DFT results

When monoclinic GaAl6P7 (Cm, No. 8) is calculated with MACE-MPA-0+D3(BJ) (machine-learned potential), the formation enthalpy is -0.56 eV per atom. When rhombohedral Sr3(AsO4)2 (R-3m, No. 166) is calculated with r²SCAN, the net magnetization is 0.00 μB per atom. We ran GGA-PBEsol on orthorhombic PtRu3 (Pmmm, No. 47) and found that its EPC constant λ is 0.573 and its electron mean free path at 300 K is 5.005 nm. We ran HSE on orthorhombic BaFeF4 (Cmc2_1, No. 36) and found that its calculated lowest direct bandgap is 4.08 eV. We ran r²SCAN on O3-NaScO2 and found that its phonon-renormalised electron mass (Fröhlich polaron) is 2.324 m_0, its Fröhlich α_e is 3.16, its large-polaron binding energy E_p (electrons) is 253.7 meV, its Fröhlich polaron coupling constant α_h of valence-band holes is 3.63 and its Fröhlich polaron binding energy for holes is 290.2 meV. When tetragonal Rh3Be (P4/mmm, No. 123) is calculated with r²SCAN, the volume is 12.2 Å³/atom. When Si: silicon with 1 B added and 2 Si removed, structure cc52f0 is calculated with r²SCAN, the E − E_initial is -3.52 eV. We ran r²SCAN on InTe (C2/m) and found that its net magnetization is 0.00 μB per atom. We ran rev-vdW-DF2 on a sheet of GeC (P63/mmc) (5 layers) and found that its cleavage energy is 0.34 J/m^2. When (ClOF3)2(Cl2) (P-1) is calculated with HSE, the calculated lowest direct bandgap is 3.69 eV. When scheelite-type HfGeO4 is calculated with r²SCAN, the effective mass of electrons is 0.91 m_0. We ran r²SCAN on tetragonal InPb2Bi (P4/mmm, No. 123) and found that its net magnetization is 0.00 μB per atom. We ran GGA-PBE on rhombohedral BaSrF4 (R-3m, No. 166) (remark: without LO-TO splitting) and found that its highest optical phonon frequency at Γ is 289 cm^-1. We ran r2SCAN, of the electrons alone, at long wavelengths on cubic NaAsF6 (Fm-3m, No. 225) and found that its refractive index n is 1.304 and its refractive index anisotropy (Δn) is 0.000. When beta-SiC is calculated with HSE, the calculated bandgap is 2.25 eV. Experiment gives it a band gap of 2.36 eV (3C, 298 K). When perovskite Sc3AlN (wavelength: 555, thickness: 200) is calculated with GGA-PBEsol, the CIE a* is -3, the b* component in CIE L*a*b* color space is 5, the CIELAB chroma is 6, the planar-surface α_s is 51 %, the T_vis (daylight, 200 nm thick film) is 0.0 % and the energy width of the hyperbolic regime is 0.00 eV. We ran HSE on tetragonal Pb2MgF6 (I4/mmm, No. 139) and found that its calculated lowest direct bandgap is 6.23 eV. When tetragonal Ta3Al5 (P4/mmm, No. 123) is calculated with r²SCAN, the wavenumber of the lowest-lying optical phonon at the Brillouin zone centre (negative if imaginary) is 96.28 cm^-1. When orthorhombic Si2N2O (Cmc2_1, No. 36) (+3% biaxial strain in the (010) plane) is calculated with HSE, the calculated lowest direct band-gap energy E_dir is 5.873 eV. We ran r2SCAN+U on orthorhombic Al3MoO6 (Pna2_1, No. 33) and found that its largest atomic magnetic moment is 1.54 μB and its magnetization is 0.00 T. When cubic La2IrAg (Fm-3m, No. 225) is calculated with GGA-PBE, the density ρ is 9.53 g/cm3, the energy above the lowest-energy combination of other phases is 80 meV per atom, the cohesive energy E_c is 5.03 eV per atom and the N(E_F) is 0.81 per eV per atom. We ran r²SCAN on tetragonal Hf2Pd2Tl (P4/mbm, No. 127) and found that its formation enthalpy is -0.53 eV per atom. When a 2D sheet of monoclinic InGa5Se6 (Cm, No. 8) (1 layer) is calculated with PET-OMat-S+D3(BJ) (machine-learned potential), the cleavage energy is 0.30 J/m^2. When tetragonal Mn6Zn2CN (P4/mmm, No. 123) is calculated with r²SCAN, the volume is 12.5 Å³/atom. We ran r²SCAN on Ba4Cu3FeO8 (P42/mmc) and found that its volume is 15.4 Å³/atom. When orthorhombic NaV2O4 (Ama2, No. 40) is calculated with r2SCAN+U, the formation enthalpy is -2.42 eV per atom. We ran PW91 on cubic IrSi (Pm-3m, No. 221) and found that its formation enthalpy is -0.20 eV per atom. Experimentally, IrSi (Pnma) has a formation enthalpy of -129 kJ/mol, or -0.667 eV per atom. When rhombohedral Y2C (R-3m, No. 166) is calculated with r²SCAN, the wavenumber of the lowest-lying optical phonon at the Brillouin zone centre (negative if imaginary) is 129.2 cm^-1. When KTaO3 (Pm-3m) (-3.6% biaxial strain in the (001) plane) is calculated with GGA-PBEsol, the wavenumber of the lowest-lying optical phonon at the Brillouin zone centre (negative if imaginary) is -200.4 cm^-1. We ran rVV10 on a neutral Br antisite on the Pb site (site 2 of 3) in trigonal PbBr2 (P3m1, No. 156) (36-atom cell, Br-rich) and found that its ΔE_f is -0.24 eV. We ran r2SCANh on monoclinic CuZnGaSe3 (Cm, No. 8) and found that its calculated lowest direct bandgap is 1.10 eV, its density ρ is 5.45 g/cm3 and its energy above the lowest-energy combination of other phases is 15 meV per atom. When cubic PdAg3 (Pm-3m, No. 221) is calculated with r²SCAN, the net magnetization is 0.00 μB per atom.